DFT results

Compound & Space group & Case & Theory & Remark & Volume [Å3/atom] & expt. \\
\hline
C4H9O3ReS & P212121 & - & r²SCAN+rVV10 & - & 10.3 & - \\
trigonal Al$_5$InAs$_6$ & No. 162 & - & PBEsol+D3(BJ) & - & 18.3 & - \\
Rh2CuZn3 & Cmmm & - & r²SCAN+rVV10 & - & 12.9 & - \\
β-bismuth tetratitanate & - & uniaxial strain ∥ [010]: +0.5% & HSE06 hybrid DFT & - & 12.1 & unstrained Bi2Ti4O11 (C2/m): volume 12.24 Å³/atom (diffraction) \\
monoclinic RhTeAt & No. 12 & - & r²SCAN+rVV10 & - & 29.1 & - \\
cubic MnFe$_2$Co & No. 216 & - & r2SCAN meta-GGA & - & 12.0 & - \\
orthorhombic ordered InTe$_{0.5}$Se$_{0.5}$ & No. 69 & (010)-plane biaxial strain: -1.5% & r2SCAN meta-GGA & - & 30.5 & - \\
orthorhombic MnTeMoO$_6$ & No. 18 & - & rVV10 & not the ground state & 13.7 & - \\